DFT results

formula; space group; system; method; volume [Å³/atom]; measured
As2S7; P-1; -; r²SCAN+D3(BJ); 24.3; -
AgPt7; R-3m; -; MACE-MPA-0 (machine-learned potential); 15.9; -
Mg3Pt2Cu; P4/mmm, no. 123; -; PBEsol; 15.3; -
HfW4Si3C8; P3m1, no. 156; -; r2SCAN; 12.3; -
YIn2; P6/mmm, no. 191; -; r2SCAN; 25.2; -
CdZnIn4O8; R3m, no. 160; +1.6% biaxial strain in the (0001) plane; r²SCAN+rVV10; 13.3; -
SiGe4C3; I-42m, no. 121; -; PET-MAD-S 1.6 (machine-learned potential); 14.1; -
InAl2As3; Imm2, no. 44; -1% uniaxial strain along [001]; GFN1-xTB (tight binding); 22.8; -
Ag2HgBr2I2; P1; -0.75% biaxial strain in the (010) plane; r2SCAN; 35.0; -
BaRhPtSn2; P4/nmm, no. 129; -; r2SCAN; 23.7; -
β-MgAgSb; -; -; HSE06; 22.3; MgAgSb (I-4c2): volume = 22.27 Å³/atom (diffraction)
Zn7Se5Te2; R3m; -; PBEsol; 23.9; -
As2S2.833O0.167; P2_1/c, no. 14; chemically disordered alloy; r²SCAN+rVV10; 23.6; -
Li2Co3NbO8; P4_332, no. 212; -; r²SCAN+rVV10; 9.4; -
wurtzite-stannite Cu2CdGeS4; -; -; r2SCAN; 19.8; volume = 19.85 Å³/atom (diffraction)
CaAgBi; P-6m2, no. 187; -; PBEsol; 26.1; -
MgSiPAs; I212121; -; LDA; 21.6; -
TaMoCo4; P-3m1, no. 164; -; PET-OMat-S (machine-learned potential); 12.3; -
CaInP; P3m1, no. 156; -; r2SCAN; 26.0; -
MgRhNiIn; F-43m, no. 216; -; HSE06; 15.0; -
LaAu4Ga; Cmcm, no. 63; -; r2SCAN; 20.5; -
ZrTiInC; P63mc; -; PBEsol; 16.3; -
ordered Mg0.125Cd0.875O; P3m1, no. 156; -; PBEsol; 15.5; -
Ni0.062Mg0.938S; Fm-3m, no. 225; chemically disordered alloy; r2SCAN; 17.4; -
CaLa2Se3; P-3m1; -; MS0; 27.8; -
Mg2BeO3; Pmn2_1, no. 31; -; r2SCAN; 8.6; -
ScHfN; P-6m2; -; PET-MAD-S 1.6 (machine-learned potential); 15.3; -
PbCN2; P6_3/mmc, no. 194; -; CHGNet 0.3.0 (machine-learned potential); 18.1; PbCN2 (Pna21): volume = 15.75 Å³/atom (diffraction)
MnCo3Ga4; P4/mmm; -; optB86b-vdW; 12.0; -
Cu2SnS2; Pm; -; r2SCAN; 19.9; -
Y2RuSn2; C2/m, no. 12; -; r2SCAN; 24.2; -
Tl2AgCuF8; P-1, no. 2; -; r2SCAN; 14.3; -